Computed values

Within r²SCAN+rVV10 shifted to the HSE06 gap, RaSiAs₂ (I4̄2d) is found to have a RI at 589 nm (polarization ⊥ c) of 3.90 and a refractive index for 589 nm light polarised parallel to the c-axis of 3.44.
Within HSE06 hybrid DFT, half-Heusler titanium nickel tin is found to have a computed band gap of 0.60 eV.
Within r2SCAN meta-GGA, TlZnLaSr (P4/nmm) is found to have a formation energy from the elements of -0.40 eV/atom.
Within HSE06 hybrid DFT, Sr₂OCN₂ (R3̄m) is found to have a computed minimum direct energy gap of 5.07 eV and a computed energy gap including spin-orbit interaction of 4.90 eV.
an Ag₃CaSr(010) slab (Cmcm) (13.9-Å-thick slab) was studied in PBEsol+D3(BJ), where its computed band gap equals 0.00 eV.
Within r²SCAN shifted to the HSE06 gap, SnCs (P4̄3n) is found to have a static refractive index n(0) of 2.83, an electronic dielectric constant of 8.00, a refractive index n (λ = 589 nm) of 4.16, a direct optical absorption onset E_onset at 1 μm⁻¹ of 1.61 eV, a computed absorption onset relative to the band gap of 0.00 eV and a direct optical absorption onset E_onset at 10 μm⁻¹ of 2.03 eV.
TlZn₂KSb₂ (P3̄m1) was studied in r²SCAN+rVV10 shifted to the HSE06 gap, where its RI at 589 nm (polarization ⊥ c) equals 4.84 and its refractive index for 589 nm light polarised parallel to the c-axis equals 3.50.
Interstitial nitrogen (Nᵢ) in α-silicon nitride was studied in HSE06 hybrid DFT, where its (+/−) thermodynamic transition level above the valence band edge equals 2.28 eV, its (+/−) thermodynamic transition level below the conduction band edge equals 3.86 eV, its (−/3−) thermodynamic transition level above the valence band edge equals 3.74 eV and its (−/3−) thermodynamic transition level below the conduction band edge equals 2.39 eV.
Within r²SCAN with HSE06 band edges, La on W's site in La2WO6 (Pmn21) (site 2a at 0 0.25 0.52) is found to have a no. of unpaired e⁻ (charge 0) of 1, a no. of unpaired e⁻ (charge -1) of 0.00 and a no. of unpaired e⁻ (charge -3) of 0.00.
A neutral carbon-site vacancy (V_C) in Ti₆CN₂ (P4₂/mnm) (C-rich growth conditions) was studied in r2SCAN meta-GGA, where its defect formation energy without geometry optimisation equals 2.65 eV and its variation of the total magnetic moment equals 0.0 μB.
Within r2SCAN meta-GGA, a neutral aluminum antisite on the zirconium site (Al_Zr) in Al₂Zr₂Si₂C₅ (R3̄m) (33-site supercell) is found to have an average outward displacement of the defect's nearest neighbors of -0.036 Å and a displacement d_max of the most displaced host atom of 0.068 Å.
Within r²SCAN+rVV10, AlGa₃In₄P₈ (P4̄m2) (remark: doubtful: it includes the strain energy of another functional's geometry) is found to have a formation energy from the elements of -0.43 eV/atom.
Within r²SCAN+rVV10 shifted to the HSE06 gap, Y2CI2 (P-3m1) is found to have a computed absorption onset relative to the band gap of 0.45 eV, a direct optical absorption onset E_onset at 10 μm⁻¹ of 1.63 eV, a 589 nm absorption coefficient due to k-conserving transitions of 16 per μm and an ideal PCE at 0.5 μm absorber thickness (direct transitions only) of 19.8 %.
Within HSE06 hybrid DFT, a phosphorus-site vacancy (V_P) in C₇H₁₀Al₃FNO₁₂P₃ (P1̄) (2i Wyckoff site with reduced coordinates (0.35, 0.83, 0.86)) is found to have a (2+/+) thermodynamic transition level above the valence band edge of 0.68 eV, a (2+/+) thermodynamic transition level below the conduction band edge of 4.50 eV, a (+/0) thermodynamic transition level above the valence band edge of 2.75 eV, a (+/0) thermodynamic transition level below the conduction band edge of 2.44 eV, a (0/−) thermodynamic transition level above the valence band edge of 3.49 eV and a (0/−) thermodynamic transition level below the conduction band edge of 1.69 eV.
RuK₄Sb₃F₂₄ (Pmmm) was studied in PBE0, where its formation energy from the elements equals -2.57 eV/atom.
Ga₁₂RhY₄ (Im3̄m) was studied in r2SCAN meta-GGA, where its partial DOS of Y 4d states at E_F per eV and Y atom equals 0.35, its partial DOS of Rh 4d states at E_F per eV and Rh atom equals 0.29, its partial DOS of Ga 4s states at E_F per eV and Ga atom equals 0.048 and its partial DOS of Ga 4p states at E_F per eV and Ga atom equals 0.19.
RhRuNiTa (Pmmm) was studied in r2SCAN meta-GGA, where its saturation magnetization equals 0.037 T and its DOS spin polarization at E_F equals 15 %.
PtPd₂Ba₈ (C2/m) was studied in r2SCAN meta-GGA (remark: metallic, and in good metals electrons carry most of the heat), where its Pugh's ductility index (B/G) equals 2.66, its speed of longitudinal sound waves equals 2.22 km s⁻¹, its transverse speed of sound equals 1.11 km s⁻¹, its average sound speed v_avg equals 1.25 km s⁻¹, its Debye temperature T_D equals 103 K and its κ_ph,min equals 0.19 W/m·K.
Substitutional boron on the silicon site (B_Si) in orthorhombic silicon disulfide was studied in DD-RSH-CAM, where its (0/−) thermodynamic transition level above the valence band edge equals 1.58 eV and its (0/−) thermodynamic transition level below the conduction band edge equals 3.33 eV.
Within GGA-PBEsol, Ni4Au3 (I4/mmm) (spins ferromagnetic) is found to have a bulk modulus B of 194 GPa.
CuPtNi₄ (Amm2) was studied in r2SCAN meta-GGA, where its largest local moment equals 0.80 μB, its saturation magnetization equals 0.52 T, its magnitude of the spin polarisation of the Fermi-level density of states equals 69 % and its energy of the lowest non-ferromagnetic order relative to the ferromagnetic state equals 30 meV per magnetic atom.
Within HSE06 hybrid DFT, Hf₃Lu₄O₁₂ (P1̄) is found to have a computed minimum direct energy gap of 6.21 eV and a computed energy gap including spin-orbit interaction of 6.18 eV.
tilasite (CaMgAsO₄F) was studied in r2SCAN meta-GGA, where its cell volume per atom equals 12.1 Å3/atom. In the lab, CaMgAsO4F (C2/c) shows a volume of 12.11 Å³/atom (diffraction).
A lithium-site vacancy (V_Li) in Na₂LiN₃H₆ (P4₂/m) was studied in r²SCAN with HSE06 band edges (remark: further charges may be stable), where its ZPL energy for electron capture by the 0 charge state equals 2.35 eV, its Franck–Condon relaxation energy on electron trapping by the 0 charge state equals 1.18 eV, its mean phonon energy ħω for electron capture at q = 0 equals 66 meV, its lower-bound Huang-Rhys factor for capture of an electron by the defect with charge 0 equals 17.8, its classical barrier for nonradiative electron capture in the 0 charge state equals 0.29 eV and its luminescence peak if a centre of charge 0 captures an electron radiatively equals 1.17 eV.